Computed values

* Sc-W compound ScW₅ (P2/m): r2SCAN+SOC volume 16.4 Å³ per atom
* Li₄Sr₃Ge₂N₆ (C2/m): HSE volume 12.8 Å³ per atom [experiment: volume = 12.94 Å³/atom (diffraction)]
* Ti2NbFe5B2 (P4/mbm): r²SCAN volume 10.9 Å³ per atom
* Co-Ni compound Co₃Ni (P6̄m2): LDA volume 10.0 Å³ per atom
* Ca-Sn compound CaSn₂ (R3̄m): r²SCAN volume 31.5 Å³ per atom
* strontium nickel germanide Sr₂Ni₃Ge₂ (Pmma): r²SCAN volume 19.6 Å³ per atom
* Mg-Pd-Ag compound Mg₂Pd₆Ag (P4₂/mnm): r²SCAN volume 15.4 Å³ per atom
* SnSTe (P-3m1): LDA volume 25.5 Å³ per atom
* YbTiSbO₆ (P312): r²SCAN volume 12.2 Å³ per atom
* Hf-Mn-Ag compound Hf₃Mn₂Ag (P4/mmm), at 10 GPa: r²SCAN volume 15.9 Å³ per atom
* ordered Mg₀.₂₅Zn₀.₇₅Te (I4̄2m): HSEsol volume 29.2 Å³ per atom
* Ti-Cr compound Ti₂Cr (Cmcm): LDA volume 14.1 Å³ per atom
* rhodium nickel antimonide Rh₂NiSb (I4/mmm): r²SCAN volume 14.4 Å³ per atom
* pseudowollastonite-type barium germanate: r²SCAN volume 18.3 Å³ per atom
* Cr4AlGa (Cmmm): r²SCAN volume 12.2 Å³ per atom
* calcium cobalt boride CaCo₃B₂ (P6/mmm): r²SCAN volume 10.6 Å³ per atom